Computed values

Formula & Space group & Case & Theory & Remark & Result & experiment \\
\hline
triclinic Y₃CuS₆ & P1̄ & - & DFT (r2SCAN) & - & compression modulus 67 GPa & - \\
MgPd4PtSb & P4/mmm & - & DFT (r2SCAN) & - & imaginary dielectric function ε2 (interband only) at 0.5 eV 41; imaginary dielectric function ε2 (interband only) at 0.75 eV 26; imaginary dielectric function ε2 (interband only) at 1 eV 28; imaginary dielectric function ε2 (interband only) at 1.25 eV 48; imaginary dielectric function ε2 (interband only) at 1.5 eV 34; imaginary dielectric function ε2 (interband only) at 2 eV 23 & - \\
monoclinic Ag₂Al₂Te₃S & C2 & (1 1 0) facet, top layer Te, then Al, Te and Al, from the bulk band edges & hybrid DFT (HSE06) & - & surface ionization potential (IP) 6.0 eV & - \\
monoclinic PdSeO₃ & C2/m & iron-on-palladium substitution (Fe_Pd) & r²SCAN+rVV10 with HSE06 band edges & - & unpaired electron number in the q = 0 state 4 & - \\
monoclinic Gd₃BiO₃ & C2/m & Bi_Gd–Gd_Bi double antisite, charge: 0 & DFT (r2SCAN) & - & swap energy ΔE_swap for two nearby atoms 5.20 eV & - \\
Ba2Pt3AgGa4 & P-4m2 & - & DFT (r2SCAN) & - & ε1 at 633 nm -7.7; optical dielectric constant (imaginary part, 633 nm) 16 & - \\
monoclinic CsTlFe₂Cl₈ & C2/m & - & r²SCAN+U+rVV10 & - & unsigned on-site spin magnetic moment (Fe, w/ SOC) 3.90 μB & - \\
hexagonal EuAg₅ & P6/mmm & - & DFT (r2SCAN) & - & compression modulus 74 GPa & - \\
beta-Nb₂C & P3̄1m & - & phonons alone in r²SCAN, at 300 K & - & electron mean free path λ at 300 K (r2SCAN, with any SOC correction) 5.7 nm; ρph(300 K) from r2SCAN with any SOC correction 37.78 μΩ·cm & - \\
tetragonal CaRhPdGe₂ & I4̄m2 & - & DFT (r2SCAN) & - & resistivity–mean free path product along the worst axis 15.8 ×10⁻¹⁶ Ω m² & - \\
hexagonal CePdSb & P6₃/mmc & (112̄0) facet, 9.1-Å-thick slab & DFT (PBEsol) & - & surface energy σ 1.2 J/m^2 & - \\
GeSiSe3 & C2/m & electrons & r²SCAN + SOC & The undoped crystal's own electrons and holes change the coefficient by 10 μV/K or more up to 10¹⁸ per cm³ at 900 K, and the second set's often at heavier doping and lower temperature too. Those values hang on the gap, and on giving electrons and holes the same relaxation time. r2SCAN usually makes a gap too narrow. HSE06 gives these bands a gap of 1.55 eV & maximum S²σ/τ at 300 K for abs(S) ≥ 100 μV/K 5.0 ×10¹⁰ W/(m K² s); maximum S²σ/τ at 600 K for abs(S) ≥ 100 μV/K 14 ×10¹⁰ W/(m K² s) & - \\
hexagonal Ca₃PtIn₃Sn₂ & P6̄2m & - & DFT (r2SCAN) & - & formation energy per atom -0.7 eV per atom & - \\
monoclinic Sr₂Cu₃Zn₂ & C2/m & - & DFT (r2SCAN) & - & width of the energy range where the principal components of Re ε differ in sign 0.00 eV; mean imaginary part of the interband dielectric function from 800 to 2500 nm 32 & - \\
orthorhombic GeSiC & Imm2 & [100] axis strained uniaxially by -3% & GFN1-xTB (tight binding) & - & lowest zone-center optical phonon frequency (negative if imaginary) 91.52 cm^-1 & - \\
trigonal V₂W₃Cr₄ & P3̄m1 & - & DFT (r2SCAN) & - & DOS at EF 0.48 per eV per atom & - \\
orthorhombic MgSiN₂ & - & gold-on-silicon substitution (Au_Si), 6.25% Au-doped & hybrid DFT (HSE06) & - & calculated maximum gap around the Fermi energy 2.686 eV; calculated energy gap between occupied and unoccupied states 1.650 eV; total magnetization of the cell 3 μB; maximum site-projected spin moment 0.760 μB & undoped MgSiN2 (wurtzite-type superstructure, orthorhombic, Pna21): band gap 5.6 eV (powder, X-ray absorption and emission spectroscopy) \\
Sn2Se & P63/mmc & - & HISS & doubtful: it relaxed to a cell whose proportions differ from the given one's by over 8% & average DOS within approximately ±0.2 eV of the Fermi level 0.352 states/eV per atom & - \\
monoclinic Cs₃AlGe₂O₇ & C2/c & (1 1 0) facet, top layer half a layer of Cs₄O₂, then Ge, from the bulk band edges & hybrid DFT (HSE06) & - & E_vac − E_CBM 0.0 eV & - \\
tetragonal Sc₅As₄Se & I4/m & - & DFT (r2SCAN) & - & average DOS within approximately ±0.2 eV of the Fermi level 0.211 states/eV per atom & - \\
tetragonal SrMgPdGe₂ & I4̄m2 & - & mBEEF & - & cell volume per atom 21 Å3/atom & - \\
rhombohedral Li₈NpO₆ & R3̄ & - & DFT (r2SCAN) & - & density of states effective mass for electrons 20 m₀; NC (300 K) 2.3e+21 cm⁻³; spacing of the two lowest conduction bands in the spin channel of the CBM 0.14 eV; separation between Ec↑ and Ec↓ 0.21 eV; hole effective mass mh* 38 m₀; DOS effective mass m*_DOS (holes) 21 m₀ & - \\
orthorhombic Y₅Mo₂C₇ & Cmmm & - & DFT (r2SCAN) & - & DOS at EF 0.24 per eV per atom & - \\
brownmillerite Sr₂Co₂O₅ & Ima2 & - & r²SCAN+U & - & ratio of absorption cross-section to particle volume for a small sphere suspended in water at wavelengths of 400 to 700 nm 9.8 μm²/μm³; ratio of absorption cross-section to particle volume for a small sphere suspended in water at wavelengths of 700 to 1350 nm 4.4 μm²/μm³ & - \\
rhombohedral SrRh₂Sb & R3̄m & - & DFT (r2SCAN) & - & bandgap calculated with spin–orbit coupling (SOC) 0.00 eV & - \\
cubic Fe₃Co₈Ni₁₂B₆ & Fm3̄m & (1 1 1) facet & RPBE & - & DFT-RPBE adsorption energy E_ads of H -0.48 eV; adsorption energy of OH calculated with the RPBE functional -0.34 eV; relative adsorption energy Ead(H) − Ead(OH) at the RPBE level -0.14 eV & - \\
MnSiO₃ clinopyroxene & - & temperature: 600 K & r²SCAN+U & - & heat-carrier mean free path (median) 5.5 nm; median phonon group velocity (heat-carrying modes) 3.1 km s⁻¹; thermal-conductivity-weighted median phonon lifetime 2.0 ps & - \\
orthorhombic CsNaAuBi & Ama2 & - & DFT-LDA & - & formation energy per atom -0.3 eV per atom & - \\
monoclinic Rb₂Bi₂(SeO₃)₃F₂ & Cm & - & r²SCAN + SOC & - & spin splitting ΔEVB 0.00 meV; spin-splitting parameter α of the valence band 0.05 eV Å; conduction-electron spin splitting 130 meV; conduction band spin splitting parameter αc 0.69 eV Å & - \\
tetragonal BaRu₂Ge₂B & P4/mmm & - & DFT (r2SCAN) & - & B-site Vzz 1.89 ×10²¹ V/m²; (Vxx − Vyy)/Vzz at the B site 0.00; abs(CQ) for B 1.85 MHz; maximum boron nuclear quadrupole resonance (NQR) frequency 0.927 MHz & - \\
orthorhombic Zr₃₆Ni₁₁BiN₁₂ & Pmm2 & (0 0 1) facet, spin-unpolarized & DFT (r2SCAN) & - & surface energy σ 2.0 J/m^2 & - \\
monoclinic TlNp₂Cl₇ & C2/m & - & r²SCAN+U & - & Tl 6s orbital occupancy per atom 2.0; mean energy of the filled thallium 6s states measured from the valence band edge -4.62 eV; Tl 6p orbital occupancy per atom 0.5; Np 6d orbital occupancy per atom 1.6; Np 5f orbital occupancy per atom 4.2; mean energy of the filled neptunium 5f states measured from the valence band edge -0.38 eV & - \\